Calculated properties

## intermetallic YAg2Al (#225)
GGA-PBEsol results
lowest zone-centre optic mode frequency (negative when imaginary): 91.71 1/cm
orientation-averaged linear thermal expansion coefficient α_L(300 K): 16.45 ppm/K
thermodynamic Grüneisen parameter γ_th at room temperature: 2.227
C_p at room temperature: 100.24 J/(mol K)
absolute entropy at 298.15 K: 167.08 J/(mol K)

## GaSrSiH (#156)
GGA-PBEsol results
lowest zone-centre optic mode frequency (negative when imaginary): 130.7 1/cm
orientation-averaged linear thermal expansion coefficient α_L(300 K): 13.41 ppm/K
in-plane (⊥ c) coefficient of linear thermal expansion at room temperature: 8.705 ppm/K
c-axis coefficient of thermal expansion (CTE) at room temperature: 22.83 ppm/K
thermodynamic Grüneisen parameter γ_th at room temperature: 1.186
C_p at room temperature: 75.96 J/(mol K)

## Al2PAs (#166)
GGA-PBEsol results
lowest zone-centre optic mode frequency (negative when imaginary): 138.7 1/cm
orientation-averaged linear thermal expansion coefficient α_L(300 K): 13.66 ppm/K
in-plane (⊥ c) coefficient of linear thermal expansion at room temperature: 15.63 ppm/K
c-axis coefficient of thermal expansion (CTE) at room temperature: 9.714 ppm/K
thermodynamic Grüneisen parameter γ_th at room temperature: 1.779
C_p at room temperature: 94.92 J/(mol K)

## ruthenium oxide (RuO2) (#136)
GGA-PBEsol results
lowest zone-centre optic mode frequency (negative when imaginary): 179.8 1/cm
orientation-averaged linear thermal expansion coefficient α_L(300 K): 3.153 ppm/K
thermodynamic Grüneisen parameter γ_th at room temperature: 0.893
C_p at room temperature: 55.23 J/(mol K)
absolute entropy at 298.15 K: 47.97 J/(mol K)
experimental value: linear thermal expansion coefficient 3.6 10⁻⁶/K (polycrystal, 293 K), heat capacity 56.5 J/(mol K) (298 K)

## gamma-AlTi (#123)
PET-OMAD-S (machine-learned potential) results
lowest zone-centre optic mode frequency (negative when imaginary): 267.6 1/cm
orientation-averaged linear thermal expansion coefficient α_L(300 K): 10.40 ppm/K
thermodynamic Grüneisen parameter γ_th at room temperature: 1.417
C_p at room temperature: 45.18 J/(mol K)
absolute entropy at 298.15 K: 48.20 J/(mol K)
experimental value: AlTi (δ): standard entropy 52.3 J/(mol K) (298 K); AlTi (L1_0, P4/mmm): linear thermal expansion coefficient 11 10⁻⁶/K

## lanthanum iridium silicide (LaIrSi3) (#107)
GGA-PBEsol results
lowest zone-centre optic mode frequency (negative when imaginary): 115.2 1/cm
orientation-averaged linear thermal expansion coefficient α_L(300 K): 7.926 ppm/K
thermodynamic Grüneisen parameter γ_th at room temperature: 1.514
C_p at room temperature: 114.05 J/(mol K)
absolute entropy at 298.15 K: 142.90 J/(mol K)
experimental value: heat capacity 106 J/(mol K) (BaNiSn3-type tetragonal, ceramic, 300 K, relaxation calorimetry)

## intermetallic Li3Al2 (#166)
PET-OMAD-S (machine-learned potential) results
lowest zone-centre optic mode frequency (negative when imaginary): 212.1 1/cm
orientation-averaged linear thermal expansion coefficient α_L(300 K): 25.22 ppm/K
in-plane (⊥ c) coefficient of linear thermal expansion at room temperature: 22.42 ppm/K
c-axis coefficient of thermal expansion (CTE) at room temperature: 30.83 ppm/K
thermodynamic Grüneisen parameter γ_th at room temperature: 1.250
C_p at room temperature: 111.00 J/(mol K)

## intermetallic IrCu2Al3 (#123)
GGA-PBEsol results
lowest zone-centre optic mode frequency (negative when imaginary): 101.0 1/cm
orientation-averaged linear thermal expansion coefficient α_L(300 K): 13.41 ppm/K
thermodynamic Grüneisen parameter γ_th at room temperature: 2.215
C_p at room temperature: 141.24 J/(mol K)
absolute entropy at 298.15 K: 178.14 J/(mol K)